Simulation summary

Within DFT-PBEsol, In5P3Sb2 (space group I-4m2) is found to have a lowest optical phonon frequency at Γ (imaginary shown as negative) of 33.40 1/cm, a mean linear thermal expansivity at 300 K of 4.018 ppm/°C, a thermodynamic Grüneisen parameter γth at 300 K of 0.492, a Cp at 300 K of 234.1 J/(mol K) and an entropy at 298.15 K of 382.0 J/(mol K). TiOsIrIn (space group F-43m) was studied in PET-OMAD-S (machine-learned potential), where its lowest optical phonon frequency at Γ (imaginary shown as negative) equals 159.9 1/cm, its mean linear thermal expansivity at 300 K equals 7.292 ppm/°C, its thermodynamic Grüneisen parameter γth at 300 K equals 1.952, its Cp at 300 K equals 95.24 J/(mol K) and its entropy at 298.15 K equals 131.44 J/(mol K). Ca2PI (space group R-3m) was studied in PET-OMAD-S (machine-learned potential), where its lowest optical phonon frequency at Γ (imaginary shown as negative) equals 68.02 1/cm, its mean linear thermal expansivity at 300 K equals 23.26 ppm/°C, its CTE perpendicular to c at 300 K equals 10.19 ppm/°C, its linear thermal expansion coefficient parallel to the c axis at 300 K equals 49.39 ppm/°C, its thermodynamic Grüneisen parameter γth at 300 K equals 1.695 and its Cp at 300 K equals 97.80 J/(mol K). infinite-layer SrCuO2 (space group P4/mmm) was studied in PET-OMAD-S (machine-learned potential), where its lowest optical phonon frequency at Γ (imaginary shown as negative) equals 142.3 1/cm, its mean linear thermal expansivity at 300 K equals 11.91 ppm/°C, its thermodynamic Grüneisen parameter γth at 300 K equals 1.451, its Cp at 300 K equals 88.52 J/(mol K) and its entropy at 298.15 K equals 99.80 J/(mol K). Ca3STe2 (space group P-3m1) was studied in DFT-PBEsol, where its lowest optical phonon frequency at Γ (imaginary shown as negative) equals 76.06 1/cm, its mean linear thermal expansivity at 300 K equals 15.53 ppm/°C, its CTE perpendicular to c at 300 K equals 16.45 ppm/°C, its linear thermal expansion coefficient parallel to the c axis at 300 K equals 13.68 ppm/°C, its thermodynamic Grüneisen parameter γth at 300 K equals 1.516 and its Cp at 300 K equals 146.10 J/(mol K). Li2HgI4 (space group P-42m) was studied in PET-OMAD-S (machine-learned potential), where its lowest optical phonon frequency at Γ (imaginary shown as negative) equals 30.26 1/cm, its mean linear thermal expansivity at 300 K equals 43.62 ppm/°C, its thermodynamic Grüneisen parameter γth at 300 K equals 1.276, its Cp at 300 K equals 174.79 J/(mol K) and its entropy at 298.15 K equals 346.15 J/(mol K). Within PET-OMAD-S (machine-learned potential), AlB2-type ScB2 (space group P6/mmm) is found to have a lowest optical phonon frequency at Γ (imaginary shown as negative) of 414.2 1/cm, a mean linear thermal expansivity at 300 K of 5.268 ppm/°C, a CTE perpendicular to c at 300 K of 2.436 ppm/°C, a linear thermal expansion coefficient parallel to the c axis at 300 K of 10.93 ppm/°C, a thermodynamic Grüneisen parameter γth at 300 K of 1.003 and a Cp at 300 K of 49.35 J/(mol K). When ScB2 (P6/mmm) is measured, the linear thermal expansion coefficient is 7.1 10⁻⁶/K (293 to 873 K, average over directions) and the linear thermal expansion coefficient is 4.9 10⁻⁶/K (along c, 303 to 1373 K). BiAlS3 (space group P2_1/m) was studied in DFT-PBEsol, where its lowest optical phonon frequency at Γ (imaginary shown as negative) equals 43.14 1/cm, its average electronic part of the relative permittivity equals 9.107, its mean linear thermal expansivity at 300 K equals 9.237 ppm/°C, its thermodynamic Grüneisen parameter γth at 300 K equals 0.696, its Cp at 300 K equals 113.75 J/(mol K) and its entropy at 298.15 K equals 154.85 J/(mol K). Within PET-OMAD-S (machine-learned potential), GaIn2Sb3 (space group P3m1) is found to have a lowest optical phonon frequency at Γ (imaginary shown as negative) of 33.73 1/cm, a mean linear thermal expansivity at 300 K of 9.684 ppm/°C, a thermodynamic Grüneisen parameter γth at 300 K of 1.025, a Cp at 300 K of 145.86 J/(mol K) and an entropy at 298.15 K of 255.30 J/(mol K). 9R copper (Cu) was studied in PET-OMAD-S (machine-learned potential), where its lowest optical phonon frequency at Γ (imaginary shown as negative) equals 92.64 1/cm, its mean linear thermal expansivity at 300 K equals 15.62 ppm/°C, its CTE perpendicular to c at 300 K equals 14.96 ppm/°C, its linear thermal expansion coefficient parallel to the c axis at 300 K equals 16.95 ppm/°C, its thermodynamic Grüneisen parameter γth at 300 K equals 2.066 and its Cp at 300 K equals 24.20 J/(mol K). Measurements on Cu (Fm-3m) find a linear thermal expansion coefficient of 16.7 10⁻⁶/K (293 K, selected literature value), a linear thermal expansion coefficient of 17 10⁻⁶/K (annealed), a linear thermal expansion coefficient of 16.8 10⁻⁶/K (hard-drawn) and a heat capacity of 24.8 J/(mol K) (300 K). Measurements on Cu (fcc, Fm-3m) find a Grüneisen parameter of 1.96. SrGa2P2 (space group P63/mmc) was studied in DFT-PBEsol, where its lowest optical phonon frequency at Γ (imaginary shown as negative) equals 49.66 1/cm, its mean linear thermal expansivity at 300 K equals 9.850 ppm/°C, its CTE perpendicular to c at 300 K equals 8.748 ppm/°C, its linear thermal expansion coefficient parallel to the c axis at 300 K equals 12.05 ppm/°C, its thermodynamic Grüneisen parameter γth at 300 K equals 1.125 and its Cp at 300 K equals 115.70 J/(mol K). ZrCu2In (space group Fm-3m) (at 6 GPa) was studied in DFT-PBEsol, where its lowest optical phonon frequency at Γ (imaginary shown as negative) equals 148.4 1/cm, its mean linear thermal expansivity at 300 K equals 9.897 ppm/°C, its thermodynamic Grüneisen parameter γth at 300 K equals 1.829, its Cp at 300 K equals 97.60 J/(mol K) and its entropy at 298.15 K equals 142.12 J/(mol K). Within PET-OMAD-S (machine-learned potential), alpha-quartz SiO2 (space group P3221) is found to have a lowest optical phonon frequency at Γ (imaginary shown as negative) of 123.2 1/cm, a mean linear thermal expansivity at 300 K of 5.527 ppm/°C, a CTE perpendicular to c at 300 K of 4.577 ppm/°C, a linear thermal expansion coefficient parallel to the c axis at 300 K of 7.429 ppm/°C, a thermodynamic Grüneisen parameter γth at 300 K of 0.286 and a Cp at 300 K of 45.69 J/(mol K). As measured, SiO2 (P3221) has a linear thermal expansion coefficient of 14 10⁻⁶/K (quartz, 293 to 473 K), a linear thermal expansion coefficient of 13.37 10⁻⁶/K (α-quartz, single crystal, in the basal plane), a linear thermal expansion coefficient of 7.97 10⁻⁶/K (quartz, along c, 273 to 353 K), a Grüneisen parameter of 0.675 (quartz, 298 K) and a heat capacity of 45.3 J/(mol K) (quartz, single crystal, 293 K). NiAs-type nickel monotelluride (NiTe) was studied in PET-OMAD-S (machine-learned potential), where its lowest optical phonon frequency at Γ (imaginary shown as negative) equals 108.0 1/cm, its mean linear thermal expansivity at 300 K equals 15.45 ppm/°C, its CTE perpendicular to c at 300 K equals 11.22 ppm/°C, its linear thermal expansion coefficient parallel to the c axis at 300 K equals 23.93 ppm/°C, its thermodynamic Grüneisen parameter γth at 300 K equals 2.226 and its Cp at 300 K equals 49.76 J/(mol K). Experiment gives it a linear thermal expansion coefficient of 15 10⁻⁶/K (300 K) and a heat capacity of 12.5 cal/(mol K) (298 K). Within PET-OMAD-S (machine-learned potential), half-Heusler TiCoAs (space group F-43m) is found to have a lowest optical phonon frequency at Γ (imaginary shown as negative) of 244.3 1/cm, a mean linear thermal expansivity at 300 K of 9.622 ppm/°C, a thermodynamic Grüneisen parameter γth at 300 K of 1.674, a Cp at 300 K of 68.52 J/(mol K) and an entropy at 298.15 K of 76.11 J/(mol K). InPSSe3 (space group P1) was studied in DFT-PBEsol, where its lowest optical phonon frequency at Γ (imaginary shown as negative) equals 49.95 1/cm, its average electronic part of the relative permittivity equals 7.591, its mean linear thermal expansivity at 300 K equals 15.78 ppm/°C, its thermodynamic Grüneisen parameter γth at 300 K equals 0.664, its Cp at 300 K equals 137.70 J/(mol K) and its entropy at 298.15 K equals 219.54 J/(mol K). GaAl2Sb3 (space group C222_1) was studied in DFT (r2SCAN), where its lowest optical phonon frequency at Γ (imaginary shown as negative) equals 59.23 1/cm, its mean linear thermal expansivity at 300 K equals 5.195 ppm/°C, its thermodynamic Grüneisen parameter γth at 300 K equals 0.659, its Cp at 300 K equals 138.72 J/(mol K) and its entropy at 298.15 K equals 203.82 J/(mol K). Within PET-OMAD-S (machine-learned potential), Ge2Sn3 (space group Imma) is found to have a lowest optical phonon frequency at Γ (imaginary shown as negative) of 34.41 1/cm, a mean linear thermal expansivity at 300 K of 4.228 ppm/°C, a thermodynamic Grüneisen parameter γth at 300 K of 0.447, a Cp at 300 K of 119.55 J/(mol K) and an entropy at 298.15 K of 208.30 J/(mol K). Within DFT-PBEsol, CoAl2 (space group I4/mmm) is found to have a lowest optical phonon frequency at Γ (imaginary shown as negative) of 232.8 1/cm, a mean linear thermal expansivity at 300 K of 11.18 ppm/°C, a thermodynamic Grüneisen parameter γth at 300 K of 1.747, a Cp at 300 K of 67.23 J/(mol K) and an entropy at 298.15 K of 70.47 J/(mol K). ScGe2NbO6 (space group Amm2) was studied in DFT-PBEsol, where its lowest optical phonon frequency at Γ (imaginary shown as negative) equals 88.51 1/cm, its average electronic part of the relative permittivity equals 5.432, its mean linear thermal expansivity at 300 K equals 3.531 ppm/°C, its thermodynamic Grüneisen parameter γth at 300 K equals 0.392, its Cp at 300 K equals 198.6 J/(mol K) and its entropy at 298.15 K equals 223.0 J/(mol K). CdB2GeO6 (space group R-3) was studied in DFT-PBEsol, where its lowest optical phonon frequency at Γ (imaginary shown as negative) equals 140.9 1/cm, its average electronic part of the relative permittivity equals 3.697, its mean linear thermal expansivity at 300 K equals 6.320 ppm/°C, its thermodynamic Grüneisen parameter γth at 300 K equals 1.050, its Cp at 300 K equals 158.0 J/(mol K) and its entropy at 298.15 K equals 146.0 J/(mol K). ordered Sn0.5Si0.5O2 (space group Cmmm) was studied in DFT (r2SCAN), where its lowest optical phonon frequency at Γ (imaginary shown as negative) equals 149.3 1/cm, its mean linear thermal expansivity at 300 K equals 4.085 ppm/°C, its thermodynamic Grüneisen parameter γth at 300 K equals 1.129, its Cp at 300 K equals 50.10 J/(mol K) and its entropy at 298.15 K equals 40.47 J/(mol K). CuInS2 (copper indium disulfide) (space group R3m) was studied in PET-OMAD-S (machine-learned potential), where its lowest optical phonon frequency at Γ (imaginary shown as negative) equals 38.17 1/cm, its mean linear thermal expansivity at 300 K equals 8.368 ppm/°C, its CTE perpendicular to c at 300 K equals 6.079 ppm/°C, its linear thermal expansion coefficient parallel to the c axis at 300 K equals 12.95 ppm/°C, its thermodynamic Grüneisen parameter γth at 300 K equals 0.906 and its Cp at 300 K equals 92.64 J/(mol K). Ca2AuPd (space group P4/mmm) was studied in DFT-PBEsol, where its lowest optical phonon frequency at Γ (imaginary shown as negative) equals 27.43 1/cm, its mean linear thermal expansivity at 300 K equals 19.14 ppm/°C, its thermodynamic Grüneisen parameter γth at 300 K equals 1.860, its Cp at 300 K equals 100.84 J/(mol K) and its entropy at 298.15 K equals 179.84 J/(mol K).